Computed values

## LiCuF<sub>4</sub> (P2<sub>1</sub>/c)
r2SCAN results
electron effective mass: 5.30 m0

## CaYbH<sub>2</sub>Cl<sub>2</sub> (P4mm), at 600 K
r2SCAN results
50% quantile of the κ<sub>L</sub>-weighted phonon frequency distribution for a 100 nm grain size: 64 cm^-1
90% quantile of the κ<sub>L</sub>-weighted phonon frequency distribution for a 100 nm grain size: 193 cm^-1

## KInO<sub>2</sub> (R-3m)
r2SCAN results
ΔE<sub>f</sub>: -1.82 eV per atom

## Ba<sub>6</sub>Ca<sub>2</sub>Ru<sub>3</sub>TaO<sub>18</sub> (Cm)
r2SCAN results
electron DOS mass m<sub>de</sub>: 5.4 m0
conduction-band effective DOS at 300 K: 3.1e+20 cm⁻³
E(next same-spin CB) − E(lowest CB): 0.02 eV
effective mass of a hole (m*<sub>h</sub>): 11 m0
valence band DOS mass: 7.3 m0
effective density of states in the valence band at 300 K: 4.9e+20 cm⁻³

## La2Sc (C2/m)
r2SCAN results
C46: -4.9 GPa

## CdMnAlF<sub>7</sub> (P2<sub>1</sub>/m)
r2SCAN+U results
highest magnetic moment on any atom: 4.20 μB
magnetization: 0.00 T
energy change from FM to the most stable non-FM ordering: -2 meV per magnetic atom

## hcp elemental rubidium (P6<sub>3</sub>/mmc)
r2SCAN results
DOS near E<sub>F</sub> (about ±0.2 eV): 0.828 states/eV per atom
average Fermi velocity: 7.983 10⁵ m/s
energy relative to the body-centred cubic (bcc) structure: 4.06 meV per atom

## CsTmSiS4 (P212121)
r2SCAN+rVV10 and r2SCAN results
electron Fröhlich coupling constant: 4.19
polaron binding energy for electrons: 108 meV
α<sub>h</sub>: 4.51
hole polaron binding energy: 117 meV
effective LO phonon energy ħω_LO: 25 meV

## MnNi14Ge (P4/mmm)
r2SCAN results
Bader volume averaged over Mn sites: 10.0 Å³
Bader volume averaged over Ni sites: 10.8 Å³
Bader volume averaged over Ge sites: 12.5 Å³

## Zn<sub>2</sub>VO<sub>4</sub>(OH) (Pnma)
HSE06 results
calculated electronic band gap: 4.36 eV

## AgInP<sub>2</sub>Se<sub>6</sub> (P-31c), sulfur substitutional on selenium, in the growth that favours it most
r2SCAN+rVV10 with HSE06 band edges results
formation energy (E<sub>F</sub> = E<sub>g</sub>/2): 0.04 eV

## α-Ca(BH4)2 (Fddd), holes
r2SCAN + SOC results
thermopower at 600 K for a doping level of 1e+18 cm⁻³: 731 uV/K
thermopower at 600 K for a doping level of 1e+19 cm⁻³: 533 uV/K
thermopower at 600 K for a doping level of 1e+20 cm⁻³: 338 uV/K
thermopower at 600 K for a doping level of 1e+21 cm⁻³: 160 uV/K

## spinel tin(IV) nitride (Fd-3m)
PBE results
cell parameter a: 9.136 angstrom
measured: a = 9.014 Å (powder X-ray diffraction)

## HoTl (Pm-3m)
r2SCAN results
C11: 73.2 GPa
C12: 57.4 GPa
C44: 35.2 GPa

## Ba<sub>3</sub>Sc<sub>2</sub>F<sub>12</sub> (P4/mbm), holes
r2SCAN + SOC results
remark: The holes are so heavy that they may hop rather than move in bands, which the calculation assumes
thermopower at 900 K for a doping level of 1e+18 cm⁻³: 854 uV/K
thermopower at 900 K for a doping level of 1e+19 cm⁻³: 656 uV/K
thermopower at 900 K for a doping level of 1e+20 cm⁻³: 458 uV/K
thermopower at 900 K for a doping level of 1e+21 cm⁻³: 262 uV/K

## Mn2SnF8 (C2/m)
r2SCAN+U results
compression modulus: 61 GPa

## Ba2Au6GaSi (Fm-3m)
r2SCAN results
C<sub>abs</sub>/V of a small sphere in water (400–700 nm): 23 μm²/μm³
C<sub>abs</sub>/V of a small sphere in water (700–1350 nm): 7.2 μm²/μm³

## HfAgAu<sub>6</sub> (C2/m)
r2SCAN results
ħω_p (intraband, unscreened): 4.83 eV
minimum unscreened plasma energy over polarizations: 4.45 eV
−ε<sub>1</sub>/ε<sub>2</sub> at 633 nm: 0.14
solar absorptivity of the opaque material: 39 %
light transmittance τ<sub>v</sub> of a 10 nm layer: 25 %
width of the hyperbolic frequency range: 0.00 eV

## Ti<sub>6</sub>SnSb (Pm-3)
r2SCAN results
compression modulus: 114 GPa

## U<sub>2</sub>O<sub>2</sub>Cl<sub>5</sub> (Cmmm)
r2SCAN+U results
Bader volume averaged over U sites: 17.2 Å³
Bader volume averaged over O sites: 16.9 Å³
Bader volume averaged over Cl sites: 30.8 Å³

## CrICl<sub>2</sub> (C2/m)
r2SCAN+U+rVV10 results
Néel temperature T<sub>N</sub>: 35 K
magnetic transition temperature from mean-field theory (MFT): 78 K
Weiss temperature θ<sub>W</sub>: 76 K
magnon bandwidth W: 24 meV
max. magnon speed: 0.79 km s⁻¹
smallest spin wave velocity: 0.17 km s⁻¹

## Ca<sub>2</sub>Co<sub>2</sub>Ge<sub>2</sub>C (C2/m)
r2SCAN results
C46: 9.2 GPa

## Pb<sub>3</sub>In<sub>2</sub>O<sub>5</sub>Se (P4/mmm)
HSE06 results
remark: without LO-TO splitting
ω<sub>max</sub>(Γ): 679 cm^-1

## NbPt<sub>2</sub>Cu (Pmmn)
r2SCAN results
C44: 77.0 GPa
C55: 68.3 GPa
C66: 64.6 GPa

## YScIr<sub>2</sub>Ge<sub>4</sub> (Immm)
r2SCAN results
C<sub>abs</sub>/V of a small sphere in water (400–700 nm): 12 μm²/μm³
C<sub>abs</sub>/V of a small sphere in water (700–1350 nm): 7.2 μm²/μm³

## Cs<sub>2</sub>CaI<sub>3</sub>Cl (Immm)
r2SCAN+D4 results
lowest q = 0 optical phonon frequency ν<sub>opt</sub> (minus sign if imaginary): 22.85 cm^-1
one-third of the trace of the high-frequency dielectric tensor: 2.910
directionally averaged long-wavelength refractive index: 1.706

## Ti<sub>2</sub>AlC (0001)/BAs (110)
r2SCAN+rVV10 results
shortest interfacial contact distance: 2.20 angstrom
interface dipole barrier: -0.0470 eV

## ZnSn2 (Fm-3m)
r2SCAN results
ε′(633 nm): -31
imaginary permittivity ε″ at 633 nm: 8.0

## LiAg3Ru2O6 (C2/m), at 600 K
r2SCAN results
κ<sub>ph</sub> ∥ a: 2.8 W/(m·K)
lattice thermal conductivity κ<sub>l</sub> in the b direction: 2.8 W/(m·K)
lattice thermal conductivity along the c axis: 6.5 W/(m·K)

## Nb<sub>4</sub>Ir<sub>5</sub>Ga (Pmmm)
r2SCAN results
imaginary part of the dielectric constant due to interband transitions at 3 eV: 23
imaginary part of the dielectric constant due to interband transitions at 5 eV: 14

## YMgPd2Ga2 (P-3m1)
r2SCAN results
C<sub>abs</sub>/V of a small sphere in water (400–700 nm): 31 μm²/μm³
C<sub>abs</sub>/V of a small sphere in water (700–1350 nm): 3.5 μm²/μm³

## Ba<sub>4</sub>Zr<sub>3</sub>O<sub>10</sub> (I4/mmm)
SevenNet-l3i5+D3(BJ) (machine-learned potential) results
elastic modulus C<sub>44</sub>: 60.24 GPa
Poisson's ratio (Hill): 0.264
longitudinal acoustic velocity (polycrystalline average): 6.200 km s⁻¹
polycrystalline transverse sound velocity: 3.513 km s⁻¹
Debye temperature (elastic): 461.4 K